{"formula": "orthorhombic NbRhZn2", "sg": "Pmmn", "xc": "r²SCAN", "bare Drude plasma energy [eV]": 3.07, "lowest of the three principal unscreened plasma energies [eV]": 2.56, "position of the lowest plasmon resonance [eV]": 14.38, "−Re(ε)/Im(ε) at a wavelength of 633 nm": 0.04, "fraction of incident sunlight absorbed by an opaque specimen [%]": 42, "fraction of daylight transmitted by a 10-nm-thick film [%]": 22}
{"formula": "cubic Ba2HfO6Pd", "sg": "Fm-3m", "xc": "r²SCAN", "conduction-band effective mass [m0]": 0.48}
{"formula": "monoclinic Ag4Ga4Mg", "sg": "C2/m", "xc": "r²SCAN", "first-neighbor distance r(Ag–Ga) [angstrom]": 2.67, "shortest Ga–Ga bond length [angstrom]": 2.68, "first-neighbor distance r(Mg–Ag) [angstrom]": 2.85}
{"formula": "hexagonal Nb4Se8Ti", "sg": "P6_3/mmc", "xc": "r2SCAN+rVV10", "largest local moment [μB]": 0.60, "saturation magnetic polarisation Js [T]": 0.01, "abs((N_↑ − N_↓)/(N_↑ + N_↓)) at EF [%]": 44, "energy of the lowest non-ferromagnetic order relative to the ferromagnetic state [meV per magnetic atom]": 26}
{"formula": "In(101) on LiYF4(101) (scheelite structure)", "xc": "r2SCAN+rVV10 with HSE06 band edges", "Schottky barrier to the conduction band [eV]": 3.59}
{"formula": "β-germanium nitride", "xc": "PBE+D3", "formation enthalpy [eV atom⁻¹]": -0.10, "observed": "Ge3N4 (phase not stated): formation enthalpy = -0.0935 eV/atom (298 K)"}
{"formula": "Sn(O1−xSx)2 (x = 0.0595)", "sg": "P4_2/mnm", "case": "random alloy", "xc": "r²SCAN", "ΔE_mix [meV atom⁻¹]": 68.3, "regular solution parameter Ω [eV per shared site]": 1.829, "ρ [g/cc]": 6.70, "relative volume of mixing ΔV_mix/V_Vegard [%]": -0.2}
{"formula": "wurtzite zinc oxide", "sg": "P6_3mc", "xc": "PBEsol", "remark": "without LO-TO splitting", "highest phonon wavenumber at q = 0 (without LO–TO splitting) [cm⁻¹]": 531, "observed": "highest zone-centre phonon = 551.7 cm⁻¹ (single crystal, 10 K, inelastic neutron scattering)"}